Calculations on Pd5Te in C2/m with DFT-r2SCAN yield a reflectance at 450 nm of 51 %, a reflectance at 550 nm of 56 %, a reflectance at 633 nm of 61 % and a reflectance at 650 nm of 61 %.

Calculations on A15 Nb$_{3}$Sb with optB88-vdW yield an atomic volume of 18.9 Å³/atom. Experiment gives it a volume of 18.24 Å³/atom (diffraction).

Calculations on Ta2V4O9 in P-1 with r2SCAN+U yield a calculated smallest direct band-gap energy E$_{g}$,dir of 1.09 eV and a bandgap calculated with spin–orbit coupling (SOC) of 1.06 eV.

Calculations on RuCuSrGe$_{2}$ in I$\bar{4}$m2, No. 119 with DFT-PBEsol yield a minimum optical phonon frequency ω$_{min}$ at the Γ point (imaginary modes negative) of 115.9 1/cm, a phonon contribution to the basal-plane electrical resistivity at 300 K of 32.88 micro-ohm cm, a phonon-limited electrical resistivity ρ$_{c}$ at 300 K of 52.54 micro-ohm cm, an electron-phonon coupling strength λ of 0.461 and a mean free path l$_{e}$ of conduction electrons at 300 K of 3.937 nm.

Calculations on RuNb$_{4}$Ta$_{5}$ in P4/mmm, No. 123 with DFT-r2SCAN yield a DOS(E$_{F}$) (with SOC) of 1.03 per eV per atom and a binding energy per atom relative to free atoms (SOC included) of 7.02 eV atom⁻¹.

Calculations on conduction-band electrons in ZnBaP$_{2}$O$_{7}$ in P$\bar{1}$, No. 2 with r2SCAN + spin-orbit coupling yield a Seebeck coefficient at 300 K and a carrier concentration of 1e+18 cm⁻³ of -416 uV/K, a Seebeck coefficient at 300 K and a carrier concentration of 1e+19 cm⁻³ of -224 uV/K and a Seebeck coefficient at 300 K and a carrier concentration of 1e+20 cm⁻³ of -75 uV/K.

Calculations on C$_{7}$H$_{8}$O$_{2}$S in P$\bar{1}$, No. 2 with r2SCAN+rVV10 yield a conduction-band effective mass of 3.30 mₑ.

With r2SCAN+rVV10, we obtain for TeSO$_{5}$ in P$\bar{1}$, No. 2 a distance between the nearest sulfur and oxygen atoms of 1.43 Å and a distance between the nearest tellurium and oxygen atoms of 1.86 Å.